Ta3Zr on top of amorphous Al2O3
functional: r2SCAN with HSE06 band edges
remark: a learned potential made the glass; doubtful
p-type Schottky barrier height: 4.617 eV

hexagonal Sn3NiCo2Sc3 in P-62m
functional: r2SCAN meta-GGA
average interband dielectric loss factor ε″ over the 800–2500 nm band: 21

monoclinic Pd2La3Sb4 in C2/m
functional: r2SCAN+rVV10
σ_abs/V for a small spherical nanoparticle in water at λ = 400–700 nm: 16 μm²/μm³
σ_abs/V for a small spherical nanoparticle in water at λ = 700–1350 nm: 6.2 μm²/μm³

rhombohedral RuY3O6 in R-3
functional: Boltzmann equation in r2SCAN
remark: without scattering by spins
κL,max/κL,min at 300 K (r2SCAN, BTE): 1.34
lattice thermal conductivity along the least conductive direction at 300 K (BTE, r2SCAN): 6.23 W m⁻¹ K⁻¹
directionally averaged lattice thermal conductivity κL at 300 K from the r2SCAN phonon BTE: 7.64 W m⁻¹ K⁻¹

rhombohedral TiFe3Bi3CaO12 in R3
functional: DFT (PBEsol)
magnetization M: 0.55 Bohr magnetons per atom

tetragonal WMnCu2Te5 in P-421m
functional: r2SCAN+rVV10
magnetization M: 0.00 Bohr magnetons per atom

orthorhombic CoFeO5P in Pnma, T = 600 K
functional: r2SCAN+U
wavenumber below which vibrational modes carry 50% of the heat current: 66 1/cm
wavenumber below which vibrational modes carry 90% of the heat current: 314 1/cm

monoclinic Al3GaN4 in C2/m, biaxially strained by -3% in the (001) plane, cell otherwise fixed
functional: PBEsol+D3
calculated minimum vertical band gap: 4.188 eV
measured: Al0.75Ga0.25N (alloy, wurtzite, P63mc): band gap = 5.25 eV (film, 300 K, deep-UV photoluminescence)

orthorhombic Rh6ULi5 in Cmmm
functional: r2SCAN meta-GGA
CIE 1976 lightness: 81
CIELAB red-green coordinate a*: 1
b*: 2
CIELAB chroma C*: 3

PtCuAl in P-3m1
functional: DFT (PBEsol)
lowest zone-center optical phonon frequency (negative if imaginary): 65.83 1/cm

La2Mg4NiAg in Amm2
functional: r2SCAN meta-GGA
number of 5d electrons per lanthanum atom in filled states: 2.8
normalized first moment of the occupied La 5d projected density of states about EF: -1.61 eV
number of 4f electrons per lanthanum atom in filled states: 0.2
normalized first moment of the occupied La 4f projected density of states about EF: -1.14 eV
number of 3d electrons per nickel atom in filled states: 9.0
normalized first moment of the occupied Ni 3d projected density of states about EF: -1.63 eV

BaYFe2O5 in P4/mmm
functional: r2SCAN+U
K/G: 1.85
longitudinal wave speed cL: 6.50 km s⁻¹
speed of sound (transverse waves): 3.64 km s⁻¹
average sound velocity: 4.06 km s⁻¹
θD: 516 K
minimum lattice thermal conductivity κ_min: 1.4 W m⁻¹ K⁻¹

TiSn7O16 in C2
functional: SevenNet-0 (machine-learned potential)
energy of mixing ΔE_mix (reference states: TiO2 and SnO2, both in space group Pbcn): 8.844 meV per atom

Rb3BS3 in P21/c
functional: r2SCAN+rVV10
convex hull distance ΔE_hull: 0.0 meV per atom
cohesive energy of the solid: 3.81 eV per atom
volumetric mass density: 2.97 g/cm^3

monoclinic SnCdAg2S4 in Pc, F-for-S substitution, 2a site at (0.14, 0.33, 0.26)
functional: r2SCAN+rVV10 with HSE06 band edges
(+/-) thermodynamic transition level above the valence band edge: 1.20 eV
(+/-) thermodynamic transition level below the conduction band edge: 0.39 eV

orthorhombic AlNiHf in Imma, (110)-oriented surface, treated as non-magnetic
functional: r2SCAN meta-GGA
surface energy γ: 2.14 J/m2

RbVSe2 in I-4m2
functional: DFT (PBEsol)
D(E) averaged from about 0.2 eV below to about 0.2 eV above EF: 0.461 states/eV per atom
Fermi-surface average of vF: 2.575 10⁵ m/s
spin polarization near the Fermi level: 99.38 %
polycrystalline shear modulus in the Voigt-Reuss-Hill approximation: 15.14 GPa
Hill Young's modulus EH: 39.27 GPa
C11: 57.29 GPa

orthorhombic InAu2Sr6 in Immm
functional: r2SCAN meta-GGA
electronic density of states at the Fermi level N(EF): 0.75 per eV per atom

Te(10-10)/As2Te3(201) interface
functional: r2SCAN+rVV10 with HSE06 band edges
VBO (Te − As2Te3): 0.36 eV
CBO (Te − As2Te3): 0.11 eV

cubic Ru2Mo3N in P4132
functional: r2SCAN meta-GGA
electronic density of states at the Fermi level N(EF): 0.95 per eV per atom

trigonal Tl3Pd2 in P-3m1, under biaxial strain of -1.6% in the (10-10) plane
functional: r2SCAN+SOC
calculated energy band gap: 0.00 eV

Zr2In3 in Fdd2
functional: r2SCAN meta-GGA
average interband dielectric loss factor ε″ over the 800–2500 nm band: 28

trigonal GaCrVN in P-3m1
functional: r2SCAN meta-GGA
atomic volume: 11.7 Å³/atom

monoclinic Nb2TaSe6 in C2/m
functional: r2SCAN+rVV10
atomic volume: 22.2 Å³/atom

C14H10CdN6Zn in Cccm
functional: r2SCAN+rVV10
hydrostatic pressure coefficient of the energy gap: -180 meV/GPa
calculated derivative of the band gap with respect to ln V: 3.07 eV
calculated change in the smallest direct energy gap per unit volumetric strain: 2.51 eV
bulk modulus −V(∂P/∂V): 17.1 GPa

L12 Al3Lu, hole transport
functional: HSE06 + SOC
600 K Seebeck coefficient when doped to 1e+18 carriers per cubic centimeter: 1 μV/K
600 K Seebeck coefficient when doped to 1e+19 carriers per cubic centimeter: 1 μV/K
600 K Seebeck coefficient when doped to 1e+20 carriers per cubic centimeter: 1 μV/K
600 K Seebeck coefficient when doped to 1e+21 carriers per cubic centimeter: 1 μV/K

CoNb2O6 in C2/m
functional: r2SCAN+U
electron effective mass me* at 3° to [101]: 0.83 m_e
me* along b: 2.4 m_e
electron effective mass me* at 10° to [10−1]: 7.1 m_e

orthorhombic CrLaOS2 in Pnma
functional: r2SCAN meta-GGA
elastic stiffness C11: 199 GPa
elastic stiffness C12: 53.8 GPa
elastic stiffness C13: 58.8 GPa
elastic stiffness C22: 186 GPa
elastic stiffness C23: 57.1 GPa
elastic stiffness C33: 156 GPa

tetragonal RuCoCaC2 in I-4m2
functional: r2SCAN meta-GGA
atomic volume: 12.8 Å³/atom

CdAs2 in P41212
functional: r2SCAN+rVV10 shifted to the HSE06 gap
no(589 nm): 4.22
refractive index n in the crystallographic c direction at λ = 589 nm: 3.98

amorphous germanium-oxygen (33.3 at.% Ge and 66.7 at.% O), C-for-Ge substitution
functional: HSE06 hybrid DFT
remark: this method missed its lab check; a learned potential made the glass; only 3 of 6 sites gave a value
std. dev. over sites, vertical level vs. VBM, -1 → 0: 0.69 eV

Sc2HfCuAu2Zn3 in Amm2
functional: r2SCAN meta-GGA
elastic stiffness C11: 126 GPa
elastic stiffness C12: 109 GPa
elastic stiffness C13: 106 GPa
elastic stiffness C22: 162 GPa
elastic stiffness C23: 95.9 GPa
elastic stiffness C33: 158 GPa